DFT results

Within r2SCAN+rVV10, CsHfZrTi4GaSi9Te2 (Pmmm) is found to have a shear modulus of 74 GPa and a Young's modulus of 178 GPa.

Ba3Sr2PbO6 (barium strontium lead oxide) (C2) was studied in GGA-PBEsol, where its volume equals 19 Å³/atom.

Within r2SCAN with HSE06 band edges, V_Ag in AgZn3InS5 (silver zinc indium sulfide) (P1) (site 1a at 0 0 0) (remark: further charges may be stable) is found to have a unpaired electrons (charge 0) of 1 and a unpaired electrons (charge -1) of 0.00.

Diffusion of the Sn_In-V_In complex in zincblende InP (charge state -2) was studied in HSE (remark: this method missed its lab check), where its migration barrier (in all three dimensions) equals 2.09 eV.

Within r2SCAN+rVV10, Cs2CrSe3 (Cmcm) is found to have a states at the Fermi level of 0.41 per eV per atom.

Within r2SCAN with HSE06 band edges, H_i in KCu3Te2 (potassium copper telluride) (C2/m) is found to have a transition level above valence band (0/-1) of 0.18 eV and a transition level below conduction band (0/-1) of 1.18 eV.

AlN (aluminum nitride) (Fm-3m) was studied in r²SCAN, where its bulk modulus equals 279 GPa. Measurements on it find a bulk modulus of 304 GPa (shock compression equation of state).

Within BLYP, beta-UO3 (remark: it relaxed far from the starting structure) is found to have a formation energy of -3.2 eV/atom. Experimentally, it has a formation enthalpy of -1220 kJ/mol (β).

Within r²SCAN, the (001) facet of perovskite GdTiO3 (8.0 Å film) (remark: doubtful: the cells may be in different spin or electronic states, so their differences needn't come from the stated change) is found to have a density of states within about 0.2 eV of the Fermi level of 0.214 states/eV per atom and a spin polarisation near the Fermi level of -52.09 %.

Within r2SCAN+rVV10, PbSc2Se4 (lead scandium selenide) (Pnma) is found to have a volume of 24 Å³/atom.

ordered Mg0.5Cd0.5Se (Pmc21) was studied in r2SCAN+rVV10, where its volume equals 27 Å³/atom.

Within r2SCAN with HSE06 band edges, H_i in ZnSeO3 (Pnma) is found to have a zero phonon line (hole capture at charge 0) of 3.06 eV, a relaxation energy (hole capture at charge 0) of 1.44 eV, a mean phonon energy (hole capture at charge 0) of 50 meV, a lower bound on the Huang Rhys factor (hole capture at charge 0) of 28.9, a classical barrier to nonradiative capture (hole capture at charge 0) of 0.45 eV and an emission peak if radiative (hole capture at charge 0) of 1.62 eV.

Sr2Mg2Zn3 (C2/m) was studied in r²SCAN, where its plasma frequency equals 4.07 eV, its rms Fermi velocity equals 6.02 ×10⁵ m/s, its resistivity times mean free path equals 19.0 ×10⁻¹⁶ Ω m², its lowest plasma frequency equals 3.38 eV, its highest plasma frequency equals 4.73 eV and its resistivity times mean free path along best axis equals 14.6 ×10⁻¹⁶ Ω m².

ordered Ga0.4Al0.6 (R-3m) was studied in r2SCAN+SOC, where its volume equals 16 Å³/atom.

the Pd-Au-In compound Pd5AuIn4 (P4/mmm) was studied in r²SCAN, where its states at Fermi level with spin-orbit coupling equals 0.32 per eV per atom.

Sc3CoPt2 (P4/mmm) was studied in r²SCAN, where its density of states within about 0.4 eV of the Fermi level equals 0.437 states/eV per atom, its spin polarisation near the Fermi level equals 24.82 % and its largest spin moment on one atom equals 1.462 μB.

the junction between In0.5625Ga0.4375As and In0.1875Al0.8125As0.75Sb0.25, strained to In0.5Ga0.5As (001) was studied in HSE06 + spin-orbit coupling, where its electron barrier from the first layer into the second equals 0.897 eV, its hole barrier from the first layer into the second equals 0.144 eV, its calculated first layer's gap equals 0.608 eV and its calculated second layer's gap equals 1.649 eV.

Within r2SCAN+rVV10, Tl2CaPaTe4 (P2/m) is found to have an electron density of states mass of 3.6 m_e, an effective density of conduction states at 300 K of 1.7e+20 per cm³, a distance to the next conduction band of its spin of 0.07 eV, a hole mass of 0.56 m_e, a hole density of states mass of 2.8 m_e and an effective density of valence states at 300 K of 1.2e+20 per cm³.

C2H2Cl2N2PbS2 (P212121) was studied in r2SCAN+rVV10, where its energy above hull equals 212 meV/atom, its cohesive energy equals 4.10 eV/atom, its density equals 3.53 g/cm³ and its formation energy with spin-orbit coupling equals -0.289 eV/atom.

Within r²SCAN, CdPd2PtO6 (Cmmm) is found to have an interband ε2 (3 eV) of 11 and an interband ε2 (5 eV) of 5.1.

Within r2SCAN+U, K2BaUI8 (P2/m) is found to have a mean Bader charge (K) of 0.85 e, a mean Bader charge (Ba) of 1.54 e, a mean Bader charge (U) of 2.06 e and a mean Bader charge (I) of -0.66 e.

Within r²SCAN, GdRe4Si2 (gadolinium rhenium silicide) (Pnnm) is found to have a highest phonon frequency of 434 cm-1, a mean phonon frequency of 210 cm-1, a Debye temperature of the mean phonon frequency of 403 K, a widest phonon gap of 80 cm-1, a zero point energy of 39.1 meV/atom and an isochoric specific heat at 298 K of 0.164 J/(g K).

Within r²SCAN, Ca2CoC (calcium cobalt carbide) (I-42d) is found to have a magnetic moment of 0.0 μB/atom.

the Ti-Au compound Ti3Au (Cmcm) was studied in optPBE-vdW, where its formation energy equals -0.3 eV/atom.

Within r²SCAN, Ca2LaAlO (P4/mmm) is found to have a bulk modulus of 61 GPa.

ZnBeS2 (zinc beryllium sulfide) (R3m) was studied in HSE06+D3, where its volume equals 16 Å³/atom.

Within r²SCAN, a (11-20) film of CTa2 (about 8 Å thick, with Nb for the outermost Ta) is found to have a work function of 3.3 eV.

A dilute Si solute in BaNi2Ge2 (Pnma) was studied in r²SCAN (remark: it replaces Ge; with a chemical potential of -0.98 eV for the replaced atom), where its heat of solution from its element equals -1.13 eV.

In2Te2Se (Cc) was studied in r²SCAN, where its bulk modulus equals 20 GPa.

Within r2SCAN+rVV10 with HSE06 band edges, half-Heusler YPtSb(110) with a cubic CdS(110) overlayer is found to have a valence offset (film less substrate) of -2.13 eV and a conduction offset (film less substrate) of -0.663 eV.

Within r²SCAN, the Fe-Rh-Pt compound Fe2RhPt (P4/mmm) is found to have a permittivity at 633 nm (ε1) of -1.6 and a permittivity at 633 nm (ε2) of 44.

ordered Mg0.5Zn0.5SiP2 (I-4) was studied in r²SCAN, where its energy above hull equals 16 meV/atom, its cohesive energy equals 3.71 eV/atom and its density equals 2.81 g/cm³.